First-principles data

fluorite-type SrF2 ((110) plane strained biaxially by -1.5%) was studied in GGA-PBEsol, where its wavenumber of the lowest-lying optical phonon at the Brillouin zone centre (negative if imaginary) equals 216.8 1/cm, its orientation-averaged phonon thermal conductivity at 300 K equals 10.23 W/m-K and its isotropic average of the lattice thermal conductivity tensor at 300 K in the absence of isotopic disorder equals 10.25 W/m-K. In the lab, unstrained SrF2 (cubic, Fm-3m) shows a thermal conductivity of 8.3 W/(m K) (single crystal, 300 K). NaFeS2 (I-42d) was studied in GGA-PBEsol, where its formation energy equals -0.7 eV/atom. Within r²SCAN, U2TiO6 (C2/c) is found to have an average volume per atom of 13 Å3/atom. Cd5S4Se (Cm) was studied in PET-OMat-S (machine-learned potential), where its wavenumber of the lowest-lying optical phonon at the Brillouin zone centre (negative if imaginary) equals 41.49 1/cm. NaInS2 (R-3m) (temperature: 300) was studied in r²SCAN, where its highest principal lattice thermal conductivity (LTC) at 300 K from an r2SCAN phonon BTE calculation equals 3.36 W/m-K, its isotopically pure average lattice thermal conductivity at 300 K (r2SCAN, BTE) equals 2.88 W/m-K, its four-phonon scattering rate of heat-carrying phonons normalized to their total rate at 300 K (Boltzmann equation, r2SCAN functional) equals 10 % and its phonon MFP at 50% of cumulative κL at 300 K from the Boltzmann transport equation with r2SCAN equals 12.0 nm. Within r2SCAN+rVV10, NaN3 (C2/m) is found to have a K0 of 30 GPa. Experiment gives it a bulk modulus of 17.56 GPa (equation of state). Within r²SCAN, Mg2Pd9Pb (I4mm) is found to have a mass per unit volume of 10.65 g/cm³, a formation energy ΔEcp relative to the most competing phases of 14 meV/atom, an atomisation energy per atom of 4.00 eV/atom and an electronic DOS g(EF) of 0.77 per eV per atom. CsVWCl7 (P42/mmc) was studied in r2SCAN+rVV10, where its current spin polarization along the optimal direction equals 0.0 %, its max. AM spin splitting equals 0.00 eV, its mean altermagnetic band splitting equals 0.000 eV and its energy of the lowest non-altermagnetic order relative to the lowest altermagnetic order equals -6.8 meV per magnetic atom. TaNbO5 (Pmn21) was studied in PBE+D3, where its calculated energy gap equals 2.2 eV. Within r²SCAN, hollandite-type RbCr4O8 is found to have a magnetic moment of 0.7 Bohr magnetons per atom. Zr3SiN (Cmcm) was studied in r²SCAN, where its mass per unit volume equals 6.31 g/cm³, its formation energy ΔEcp relative to the most competing phases equals -28 meV/atom, its atomisation energy per atom equals 6.61 eV/atom and its electronic DOS g(EF) equals 0.43 per eV per atom. BaMg2V2O8 (R-3) was studied in r2SCAN+rVV10, where its K0 equals 81 GPa. AlGeF5 (P21) was studied in r2SCAN, an upper bound, where its stabilisation energy of the polar phase relative to the non-polar reference equals -2.9 meV/atom and its ferroelectric switching barrier equals 50.7 meV/atom. Within GGA-PBEsol, HfZrTiN3 (I4mm) is found to have a c-axis resistivity scaling figure of merit (ρ0λ) of 16.64 10⁻¹⁶ Ω m². Within GGA-PBEsol, CaCu5-type LaNi5 is found to have a formation energy of -0.3 eV/atom. In experiments on LaNi5 (P6/mmm), the formation enthalpy is -158.9 kJ/mol (CaCu5 type). Within r2SCAN+U, Li3Co2GaO6 (P-3m1) is found to have a shear modulus μ of 100 GPa and a Young modulus of 248 GPa. ordered Ta0.4Nb0.6 (Fmmm) (wavelength: 827, thickness: 10) was studied in r²SCAN, where its minimum principal-axis plasma energy ħω_p,min equals 7.43 eV, its reflectance R at λ = 827 nm equals 79 %, its −ε′/ε″ (827 nm) equals 1.49, its L* value equals 75, its CIE a* equals 3 and its b* (yellowness/blueness) equals -3. CsLiTl2F6 (F-43m) was studied in r²SCAN, where its magnetic moment equals 0.0 Bohr magnetons per atom. KNaPb2O3 (P213) was studied in HSE06 with spin-orbit coupling, where its Rashba parameter at the valence band maximum (HSE06) equals 0.32 eV Å, its HSE06 overall share of conduction-band-edge spins along a single axis equals 33 %, its HSE06+SOC band gap indirectness (E_dir − Eg) equals 0.02 eV, its HSE06-calculated overall uniaxial share of spin polarisation at the valence band edge equals 33 % and its valley splitting Δv of the valence band edge at the HSE06 level equals 0.000 meV. Within r²SCAN, Li2(BF4)(BH4) (I-42d) is found to have a magnetic moment of 0.0 Bohr magnetons per atom. Within r²SCAN, K2AuH4 (I4/mmm) is found to have a magnetic moment of 0.0 Bohr magnetons per atom. Within HSE, BiAu2InO4 (C2/c) is found to have a calculated energy gap of 2.4 eV. Ni4Al3Si (Im-3m) was studied in r²SCAN, where its magnetic moment equals 0.0 Bohr magnetons per atom. Within r²SCAN, a (1 1 0) slab of ScRh2Sn (Fm-3m) is found to have a surface energy of 1.2 J/m². ScRh4Ge2 (P42/mnm) was studied in r²SCAN, where its magnetic moment equals 0.0 Bohr magnetons per atom. Within r2SCAN+rVV10, Ba2As3P4Br (P21/m) is found to have a formation energy of -0.9 eV/atom. Within r2SCAN, from the optical spectrum, Cu2SnTe3 (Pm) (wavelength: 633, thickness: 10) is found to have an intraband plasma energy ħω_p of 3.54 eV. LuZrF7 (P21) was studied in r²SCAN, where its calculated energy gap equals 6.5 eV. Within PET-OMAD-S (machine-learned potential), VZn3 (Pm-3m) (remark: without LO-TO splitting) is found to have a highest phonon wavenumber at q = 0 (without LO–TO splitting) of 276 1/cm. MgCuAs (P-3) was studied in r²SCAN, where its mass per unit volume equals 4.46 g/cm³, its formation energy ΔEcp relative to the most competing phases equals 210 meV/atom and its atomisation energy per atom equals 3.06 eV/atom. Within r²SCAN, K3Cu4Se4 (C2/m) is found to have a magnetic moment of 0.0 Bohr magnetons per atom. Ag2ZnSiO4 (P2/c) was studied in r²SCAN, where its average volume per atom equals 13 Å3/atom. Measurements on Ag2ZnSiO4 (Pc) find a volume of 12.98 Å³/atom (diffraction).